Q: What does r2SCAN meta-GGA give for lithium orthotantalate [Pmn2_1]?
A: The density is 4.94 g/cm³, the energy above competing phases is 42 meV/atom and the cohesive energy is 5.67 eV/atom.

Q: What does DFT (PBE) give for AuBa4BiPb [I2_12_12_1]?
A: The net moment is 0.00 μB per atom.

Task: estimate the r²SCAN, for one domain at 0 K result for lithium metasilicate [Cmc2_1].
Answer: size of the longitudinal piezoelectric coefficient d along c 10.1 pC/N

Q: What does HSE06 hybrid DFT give for IMg2P [R-3m]?
A: The theoretical band gap is 3.03 eV.

Task: estimate the PBEsol result for Si: silicon with 2 C and 1 O added, and 1 Si removed, structure a2760d.
Answer: energy from the start -0.86 eV

As measured, TiO2 (anatase, I41/amd) has an electron mass of 1 m_e (smallest effective mass, slightly oxygen-deficient).
Q: What does DFT (PBEsol) give for titanium dioxide [P3_221]?
A: The mean electron mass is 1.15 electron masses.

When ClGaTe (Pnnm) is measured, the volume is 28.80 Å³/atom (diffraction).
Q: What does r²SCAN+D4 give for ClGaTe [Pmn2_1]?
A: The volume is 30.7 Å³ per atom.

Experimentally, Sn (β-Sn, I41/amd) has a highest zone-centre phonon of 126.6 cm⁻¹ (Γ5 mode, zero-pressure value of fit to pressure data, Raman spectroscopy).
Q: What does DFT (PBE) give for white tin (tin) ((001) in-plane biaxial strain of +3%) (remark: without LO-TO splitting)?
A: The top optical phonon is 111 cm⁻¹.

Q: What does r2SCAN meta-GGA give for B3Dy3Li2O10 [P1]?
A: The electronic permittivity is 3.14, the lowest optical vibration at Γ is 63 cm⁻¹ and the highest vibration at Γ, with the longitudinal shift is 1465 cm⁻¹.

Q: What does DFT (PBEsol) give for CNZr3 [R3m]?
A: The lowest optical phonon at the zone centre (negative if imaginary) is 108.2 cm⁻¹.

Task: estimate the r2SCAN meta-GGA result for B4Os2Re5 [R-3m].
Answer: density 17.64 g/cm³, cohesive energy 7.40 eV/atom and states at Fermi level 0.409 per eV per atom

Q: What does r²SCAN+U give for double perovskite Ba2NiMoO6 [Fm-3m]?
A: The net moment is 0.00 μB per atom.

Task: estimate the r²SCAN+U result for F3FeNiO [Pmn2_1].
Answer: energy of formation -2.18 eV per atom

Q: What does r²SCAN+U give for AgF7V [P2_1/m]?
A: The density is 3.29 g/cm³, the energy above competing phases is 48 meV/atom and the states at Fermi level is 0.30 per eV per atom.

Q: What does GW (G₀W₀@PBE) give for Ga2PSb [P-4m2]?
A: The theoretical band gap is 0.57 eV.

Q: What does r2SCAN meta-GGA give for SnSb [P-3m1] (wavelength: 633, thickness: 10)?
A: The least plasma energy over polarisations is 3.52 eV, the ratio of the second-greatest to the greatest of the three principal plasma energies is 0.99, the reflectance at 633 nm is 84 %, the plasmonic quality −ε1/ε2 at 633 nm is 1.49, the lightness L* is 94 and the redness a* is 0.00.

Task: estimate the r2SCAN meta-GGA result for CuMnNiSi [F-43m].
Answer: energy of formation -0.26 eV per atom

Task: estimate the AMSET in r²SCAN result for Li5Al3Si2P2 [P-4m2] (temperature: 300, carriers: holes, doping: 19).
Answer: mobility of holes at 300 K by AMSET 205 cm²/(V s) and Seebeck coefficient with 10¹⁹ holes per cm³ at 300 K by AMSET 288 μV/K

Q: What does PBE+D3(BJ) give for a sheet of AlSb [R-3m] (1 layer)?
A: The cleavage energy is 0.66 J/m².

Q: What does r2SCAN meta-GGA give for GdH4Ir2Sc [Amm2]?
A: The energy of formation is -0.69 eV per atom.

When unstrained ZnS (P63mc) is measured, the volume is 19.81 Å³/atom (diffraction).
Q: What does Stillinger-Weber (force field) give for wurtzite zinc sulphide [P6_3mc] ((0001) in-plane biaxial strain of +3%)?
A: The volume is 20.3 Å³ per atom.

Q: What does r²SCAN+D3(BJ)-ATM give for a sheet of CuO2Sn [P4mm] (layer count 2)?
A: The cleavage energy is 0.27 J/m².

Task: estimate the r²SCAN+rVV10 result for KNaS2Te [Cmc2_1] (remark: without LO-TO splitting).
Answer: top optical phonon 332 cm⁻¹

Task: estimate the vdW-DF2 result for a sheet of 1T-hafnium disulfide [P-3m1] (layer count 3).
Answer: cleavage energy 0.29 J/m²